r²SCAN with HSE06 band edges predicts that a Ge-on-La antisite defect (GeLa) in lanthanum borogermanate stillwellite in P3<sub>1</sub> has an emission width at 300 K (electron capture at charge +1) of 0.82 eV.

r²SCAN+rVV10 predicts that K2SbCl5 in P21/c has a formation energy of -1.74 eV per atom.

r²SCAN shifted to the HSE06 gap gives orthorhombic Ag<sub>5</sub>BiSe<sub>4</sub> in Immm a refractive index at 589 nm (along a) of 4.42, a refractive index at 589 nm (along b) of 4.27 and a refractive index at 589 nm (along c) of 4.11.

r²SCAN+U gives triclinic Ca<sub>7</sub>Cr<sub>2</sub>Mn<sub>6</sub>O<sub>23</sub>Sr in P1 an effective density of valence states at 300 K of 6.4e+20 per cm³, a distance to the next valence band of its spin of 0.01 eV and a distance to the valence top of the other spin of 0.99 eV.

r²SCAN+rVV10 gives trigonal B<sub>4</sub>Ga<sub>2</sub>N<sub>5</sub>Sb in P3m1 a density of states within about 0.4 eV of the Fermi level of 0.174 states/eV per atom.

r2SCAN gives cubic Bi<sub>12</sub>O<sub>20</sub>Sn in I23 an elastic constant (C11) of 127 GPa, an elastic constant (C12) of 27.3 GPa and an elastic constant (C44) of 26.3 GPa.

r²SCAN+rVV10 shifted to the HSE06 gap gives rhombohedral Br<sub>6</sub>K<sub>2</sub>PbSn in R3 a refractive index at 589 nm (across c) of 2.24 and a refractive index at 589 nm (along c) of 2.21.

r²SCAN+rVV10 gives orthorhombic CuRbSe<sub>4</sub>Sm<sub>2</sub> in Cmcm a bulk over shear modulus of 1.83, a longitudinal sound speed of 3.83 km/s, a transverse sound speed of 2.15 km/s, a mean sound speed of 2.40 km/s, a Debye temperature of 238 K and a minimum lattice thermal conductivity of 0.50 W/(m K).

r²SCAN+rVV10 with HSE06 band edges predicts that stannite Cu<sub>2</sub>CdGeTe<sub>4</sub>(001)/SiC(100) [F-43m] has a valence offset (film less substrate) of 2.06 eV and a conduction offset (film less substrate) of 0.36 eV.

r2SCAN predicts that monoclinic BCsNpS<sub>4</sub> in P2<sub>1</sub>/m has an other spins edge below the valence band top of 0.14 eV and an other spins edge above the conduction band bottom of 0.83 eV.

HSE06 gives orthorhombic As<sub>3</sub>In<sub>4</sub>N in Amm2 (-0.75% (001) biaxial strain) a lowest optical phonon at the zone centre (negative if imaginary) of 38.88 cm⁻¹.

LDA predicts that tetragonal Hg<sub>5</sub>SSe<sub>4</sub> in I-4m2 has a volume of 27.5 Å³ per atom.

r²SCAN+U predicts that orthorhombic BaF<sub>4</sub>OV in Fdd2 has a site moments (V) of 0.73 μB and a site moments (O) of -0.11 μB.

r2SCAN predicts that tetragonal MoSc<sub>2</sub> in P4/nmm has a magnetisation of 0.11 T and a spin polarisation at Fermi level of -23 %.

LAK predicts that hexagonal magnesium diboride has a volume of 9.5 Å³ per atom. Experiment gives it a volume of 9.68 Å³/atom (diffraction).

r²SCAN+rVV10 predicts that PuSnBr5 in P21/m has an energy above hull of 48 meV/atom, a cohesive energy of 3.50 eV/atom, a density of 5.65 g/cm³ and a formation energy with spin-orbit coupling of -1.394 eV/atom.

r2SCAN gives tetragonal LaSiZn in I4<sub>1</sub>md a resistivity at 300 K of 158.1 μΩ cm.

r2SCAN gives a neutral vacancy on the S sublattice (VS) in PbFCl-type lanthanum fluorosulfide (sulfur-rich environment) a formation energy of 3.93 eV.

r2SCAN gives Y3GaO in Pm-3m an electrons per atom (filled shells, O 2p) of 4.8 and a band centre from the Fermi level (filled shells, O 2p) of -6.83 eV.

r2SCAN gives monoclinic Li<sub>2</sub>SeO<sub>4</sub>·H<sub>2</sub>O in P2<sub>1</sub> (remark: signs depend on the cell's orientation) a Pockels coefficient (r61) of 0.03 pm/V and a Pockels coefficient (r63) of 0.02 pm/V.

r2SCAN predicts that orthorhombic dysprosium(III) sulfide (Dy<sub>2</sub>S<sub>3</sub>) in Pnma has an elastic constant (C44) of 55.7 GPa, an elastic constant (C55) of 47.4 GPa and an elastic constant (C66) of 44.1 GPa.

r²SCAN+rVV10 gives monoclinic Cd<sub>4</sub>GeSe<sub>6</sub> in Cc a shear modulus of 18 GPa and a Young's modulus of 46 GPa.

r²SCAN+SOC predicts that monoclinic MgSb<sub>2</sub>Se<sub>4</sub> in C2/m (remark: The undoped crystal's own electrons and holes change the coefficient by 10 μV/K or more up to 10¹⁸ per cm³ at 900 K, and the second set's often at heavier doping and lower temperature too. Those values hang on the gap, and on giving electrons and holes the same relaxation time. r2SCAN usually makes a gap too narrow. HSE06 gives these bands a gap of 1.21 eV) has a undoped conductivity over relaxation time (600 K) of 0.00060 ×10¹⁸ per Ω m s and a undoped conductivity over relaxation time (900 K) of 0.021 ×10¹⁸ per Ω m s.

HSE06 predicts that tetragonal Bi<sub>2</sub>CaRh(100) surface in P4/nmm (film thickness 9.0 Å) (remark: doubtful: it includes the strain energy of another functional's geometry) has a surface energy of 0.46 J/m².

r²SCAN+U predicts that orthorhombic BaF<sub>4</sub>MoO in Pbcm has a site moments (Mo) of 1.10 μB and a site moments (O) of -0.06 μB.

r2SCAN predicts that tetragonal Ba<sub>4</sub>GeP in P4/mmm has a lowest optical phonon at the zone centre (negative if imaginary) of 33.19 cm⁻¹.

PBEsol predicts that Zr2PdAl3 in R-3m (+3% uniaxial strain along [1-100], other dimensions held) has a lowest optical phonon at the zone centre (negative if imaginary) of 106.4 cm⁻¹.

HSE06 predicts that a neutral vacancy on the O sublattice (VO) (site 1 of 7) in monoclinic lithium chromium pyrophosphate (LiCrP<sub>2</sub>O<sub>7</sub>) in P2<sub>1</sub> (cell size N<sub>atoms</sub> = 44) has a calculated widest gap near the Fermi level of 3.199 eV, a calculated gap between filled and empty levels of 3.199 eV, a net spin moment of the cell of 12 μB and a largest spin moment on one atom of 2.943 μB.

r²SCAN+rVV10 with HSE06 band edges gives hexagonal CdS(10-10) contacted by α-Ti<sub>3</sub>SiC<sub>2</sub>(0001) (remark: this method failed a lab check: a barrier's change between two metals on one substrate) an electron barrier of 0.55 eV and a hole barrier of 1.64 eV.

r2SCAN predicts that cubic Ca<sub>12</sub>Cu<sub>6</sub>In in Im-3 has a bulk modulus of 28 GPa.

r2SCAN gives orthorhombic InPd<sub>2</sub>Y<sub>2</sub> in Immm a volume of 22.1 Å³ per atom.

r2SCAN predicts that rhombohedral Al<sub>3</sub>Cu<sub>2</sub>O<sub>6</sub>Rb in R-3m has a density of 5.05 g/cm³, an energy above competing phases of 133 meV/atom and a cohesive energy of 5.35 eV/atom.